DFT results

Crystal & Symmetry & System & Method & Remark & Result & experiment \\
\hline
Sr$_{3}$Al$_{3}$Ge$_{2}$SbO$_{14}$ & P321 & - & DFT (r2SCAN) & - & average Bader volume per Sr atom 17.1 Å³; average Bader volume per Al atom 3.5 Å³; average Bader volume per Ge atom 8.0 Å³; average Bader volume per Sb atom 8.7 Å³; average Bader volume per O atom 15.4 Å³ & - \\
CuMgCoF$_{6}$ & C2/c & - & r2SCAN+U & - & E$_{VBM}$ − E$_{VBM}$(opposite spin) 0.27 eV; opposite-spin CBM relative to the overall CBM 2.64 eV & - \\
Fe$_{2}$B (101) (I4/mcm) grown on MgSiN$_{2}$ (100) (Pna2$_{1}$) & - & - & r2SCAN+rVV10 & this method failed a lab check: work of separation & work of separation W$_{sep}$ 2.22 J/m^2 & - \\
CoH$_{10}$As$_{4}$O$_{16}$ & P$\bar{1}$ & - & r2SCAN+U+rVV10 & - & Bader partial charge averaged over Co sites 1.50 e; Bader partial charge averaged over H sites 0.66 e; Bader partial charge averaged over As sites 2.85 e; Bader partial charge averaged over O sites -1.22 e & - \\
Pt6ZnGa8 & R-3 & - & DFT (r2SCAN) & - & bare plasma frequency ω$_{pl}$ 5.25 eV; v$_{F}$,rms 8.87 ×10⁵ m/s; interconnect figure of merit ρλ 16.8 ×10⁻¹⁶ Ω m²; ω$_{p}$,min 4.40 eV; maximum plasma energy ħω_p 5.63 eV; resistivity × MFP along the best axis 15.1 ×10⁻¹⁶ Ω m² & - \\
K5Pu3O12 & P-62m & - & DFT (r2SCAN) & - & Pu atomic magnetic moment μ(Pu) 1.64 μ_B & - \\
Y$_{3}$RhAl$_{3}$Sn$_{2}$ & P$\bar{6}$2m & - & DFT (r2SCAN) & - & unscreened plasma energy of the conduction electrons 2.96 eV; lowest bare plasma energy over all polarisations 2.89 eV; lowest bulk plasmon energy 14.36 eV; solar absorptance of an opaque sample 51 %; visible light transmission (VLT) through a 10 nm film 22 %; hyperbolic bandwidth 0.00 eV & - \\
Cs$_{2}$SnBrI$_{3}$ & Immm & - & rMS-RPBEl & - & effective mass of electrons 0.16 mₑ & - \\
Pt (111) (Fm$\bar{3}$m) grown on MgTiO$_{3}$ (0001) (R$\bar{3}$), lattice match 3 & - & - & r2SCAN+rVV10 & - & closest atomic contact across the interface 2.35 angstrom; dipole-induced potential shift at the interface 1.48 eV & - \\
HgCrAsO$_{6}$ & P312 & - & r2SCAN+U & - & DOS at E$_{F}$ with SOC 0.03 per eV per atom & - \\
CuHgZnBeAlTe5 & C2 & - & DD-RSH-CAM with spin-orbit coupling & - & computed band gap 2.0 eV & - \\
Ba$_{2}$Pt$_{6}$SbP & C2/m & - & DFT (r2SCAN) & - & optical reflectivity R at 450 nm 49 %; optical reflectivity R at 550 nm 52 %; optical reflectivity R at 633 nm 53 %; optical reflectivity R at 650 nm 53 % & - \\
Sc6PSe3S2 & C2/m & - & DFT (r2SCAN) & - & reflectance trough wavelength 480 nm; minimum reflectance of the dip 13 % & - \\
YScMn$_{2}$CSi$_{2}$ & Cm & (010) face, slab thickness = 5.5 Å & DFT (PBEsol) & - & electron work function 3.9 eV & - \\
InTaSe2 & P-6m2 & - & DFT (r2SCAN) & - & average interband contribution to Im(ε) in the 800–2500 nm range 18 & - \\
PbZn$_{3}$S$_{2}$Se$_{2}$ & Pm & - & DFT (LDA) & - & effective mass of electrons 0.44 mₑ & - \\
FeB4 & Pnnm & - & DFT (r2SCAN) & - & atomic volume 7 Å³ per atom & volume = 7.28 Å³/atom (diffraction) \\
HfTi$_{2}$Ni$_{4}$Sb$_{4}$ & I$\bar{4}$2m & - & DFT (r2SCAN) & - & energy separation between the two highest valence bands 0.00 eV & - \\
MgHfFe$_{4}$ & F$\bar{4}$3m & - & DFT (r2SCAN) & - & crystal density 8.328 g/cm3; average distance from each atom to its closest neighbor 2.597 angstrom; cell parameter a 6.979 angstrom; avg. NN distance at the Hf site (16 neighbors) 2.924 angstrom & - \\
Co$_{6}$AgAl & R$\bar{3}$m & - & DFT (r2SCAN) & - & formation energy per atom 0.1 eV/atom & - \\
CsRb2AsO4 & I-42m & - & WC & - & computed minimum vertical band gap 3.321 eV & - \\
Ca3Ir2Zn9 & Immm & - & DFT (r2SCAN) & - & DOS at E$_{F}$ with SOC 0.44 per eV per atom; E$_{coh}$ (SOC) 2.64 eV/atom & - \\
KZnBr$_{3}$·2H$_{2}$O & P2$_{1}$/c & - & r2SCAN with spin–orbit coupling & - & bandgap (r2SCAN, SOC included) 4.31 eV & - \\
Cd$_{5}$Se$_{3}$Te$_{2}$ & Imm2 & - & DFT (r2SCAN) & - & crystal density 5.598 g/cm3; cell parameter a 4.463 angstrom; lattice constant c 6.286 angstrom; avg. NN distance at the Cd site (4 neighbors) 2.731 angstrom & - \\
Cs$_{2}$KRhF$_{6}$ & Fm$\bar{3}$m & conduction electrons & HSE06 with spin–orbit coupling & - & maximum power factor divided by relaxation time at room temperature 15 ×10¹⁰ W/(m K² s); maximum power factor divided by relaxation time at 600 K 17 ×10¹⁰ W/(m K² s); maximum power factor divided by relaxation time at 900 K 15 ×10¹⁰ W/(m K² s) & - \\
HfTaS2Se2 & C2/m & -2.25% biaxial strain in the (100) plane & r2SCAN+D3(BJ) & - & longest S–X distance (X = first-shell neighbor) 2.508 angstrom; strain perpendicular to the (100) plane 0.886 % & - \\
LaAl$_{3}$O$_{6}$ & C2/c & conduction electrons & HSE06 with spin–orbit coupling & - & Seebeck coefficient at 900 K and a carrier concentration of 1e+18 cm⁻³ -531 uV/K; Seebeck coefficient at 900 K and a carrier concentration of 1e+19 cm⁻³ -335 uV/K; Seebeck coefficient at 900 K and a carrier concentration of 1e+20 cm⁻³ -158 uV/K & - \\
Ba$_{4}$In$_{2}$Te$_{2}$Se$_{5}$ & P4/mbm & missing Te atom ($\mathrm{v_{Te}}$) & r2SCAN+rVV10 with HSE06 band edges & further charges may be stable & no-phonon line energy for hole trapping by the defect in charge state -1 1.95 eV; Franck-Condon shift d$_{FC}$ for capture of a hole by a center of charge -1 0.53 eV; mean phonon energy E$_{ph}$ for capture of a hole by the -1 charge state 14 meV; lower bound on the Huang–Rhys factor S for hole capture in charge state -1 37.0; ΔE$_{b}$ (classical, nonradiative hole capture, q = -1) 0.94 eV; PL peak position for radiative hole capture by the -1 charge state 1.42 eV & - \\
Pd$_{2}$InSn$_{2}$ & Pmmn & - & DFT (r2SCAN) & - & hyperbolic bandwidth 0.00 eV; average interband contribution to Im(ε) in the 800–2500 nm range 39 & - \\
AgZn$_{8}$Ga$_{6}$ & R$\bar{3}$ & - & DFT (r2SCAN) & - & Bader partial charge averaged over Ag sites -0.43 e; Bader partial charge averaged over Zn sites 0.10 e; Bader partial charge averaged over Ga sites -0.06 e & - \\
SrIrGa & C2/m & - & DFT (r2SCAN) & - & average Bader volume per Sr atom 19.3 Å³; average Bader volume per Ir atom 28.0 Å³; average Bader volume per Ga atom 21.1 Å³ & - \\
TlAgNpSe$_{3}$ & Cmcm & - & r2SCAN+rVV10 & - & average Bader volume per Tl atom 29.4 Å³; average Bader volume per Ag atom 19.7 Å³; average Bader volume per Np atom 20.1 Å³; average Bader volume per Se atom 30.0 Å³ & - \\